Simulation summary

CaAl2Se4 in Cccm, ion: Mn2+, site: Ca; a hybrid's calculation of manganese's light (HSE06 ΔSCF on r²SCAN+U's structure, scaled to measurement); Mn²⁺ photoluminescence (PL) energy 2.149 eV
SrTa4O11 in P6_322; a hybrid's calculation of manganese's light (HSE06 ΔSCF on r²SCAN+U's structure, scaled to measurement); Mn²⁺ photoluminescence (PL) energy 2.38 eV
PbZnAlF7 in C2/c, ion: Mn2+; a hybrid's calculation of manganese's light (HSE06 ΔSCF on r²SCAN+U's structure, scaled to measurement); Mn²⁺ photoluminescence (PL) energy 2.35 eV
MgZnSiO4 in Imma, ion: Mn2+, site: Mg; a hybrid's calculation of manganese's light (HSE06 ΔSCF on r²SCAN+U's structure, scaled to measurement); Mn²⁺ photoluminescence (PL) energy 1.39 eV
CaH4P2O8 in P-1; a hybrid's calculation of manganese's light (HSE06 ΔSCF on r²SCAN+U's structure, scaled to measurement); Mn²⁺ photoluminescence (PL) energy 2.11 eV